With r2SCAN meta-GGA, we obtain for InGaBP₃ (#156) (biaxially strained by -1% in the (0001) plane) an elastic strain energy of 2.290 meV per atom and an avg. in-plane stress (+ = tension) of -1.869 GPa.

With r2SCAN+rVV10, we obtain for ZnAlSbTe (R3m) (at 600 K) a median phonon MFP for thermal transport of 45 nm, a median vg of heat-carrying phonons of 2.2 km s⁻¹ and a τ_median of heat-conducting phonons of 21 ps.

Calculations on Zr2V3Fe (P63/mmc) with r2SCAN meta-GGA yield a ⟨V_Bader⟩(Zr) of 15.8 Å^3, a ⟨V_Bader⟩(V) of 15.6 Å^3 and a ⟨V_Bader⟩(Fe) of 19.1 Å^3.

Calculations on Mg₂Ir₃Ge (#166) with r2SCAN meta-GGA yield a ⟨V_Bader⟩(Mg) of 5.8 Å^3, a ⟨V_Bader⟩(Ir) of 23.7 Å^3 and a ⟨V_Bader⟩(Ge) of 13.6 Å^3.

Calculations on Fr₂GeP₂ (#72) with r2SCAN+rVV10 yield a VB1–VB2 splitting of 0.40 eV.

With HSE06 hybrid DFT, we obtain for a substitutional vanadium impurity at the cadmium site in Cd₄SeS₃ (#160) (3a site at (0, 0, 0)) an E(+/0) - E_VBM of 1.40 eV and an E_CBM - E(+/0) of 0.32 eV.

Calculations on Ta4RhIr3 (Pmmm) with r2SCAN meta-GGA yield a ρλ along the worst axis of 7.85 ×10⁻¹⁶ Ω m².

With HSE06+D3(BJ), we obtain for oxammite (C₂H₁₀N₂O₅) an atomic volume of 8.0 Å^3/atom. In the lab, it shows a volume of 8.12 Å³/atom (diffraction).

With r2SCAN meta-GGA, we obtain for TmPdGe (#44) a 4p orbital population per Ge atom (occupied states) of 3.1 and a normalized first moment of the occupied Ge 4p projected density of states about EF of -3.05 eV.

Calculations on BaSrMgMoO6 (F-43m) (at 15 GPa) with r2SCAN+SOC yield a calculated band gap Eg of 2.57 eV.

With r2SCAN meta-GGA, we obtain for Ca₃Ni₂O₇ (100) (#36) (O termination above Ca, from the bulk band edges) a surface ionization potential of 4.11 eV.

Calculations on Ac₆NpO₁₂ (#148) with r2SCAN+U yield a formation energy of -3.66 eV atom⁻¹.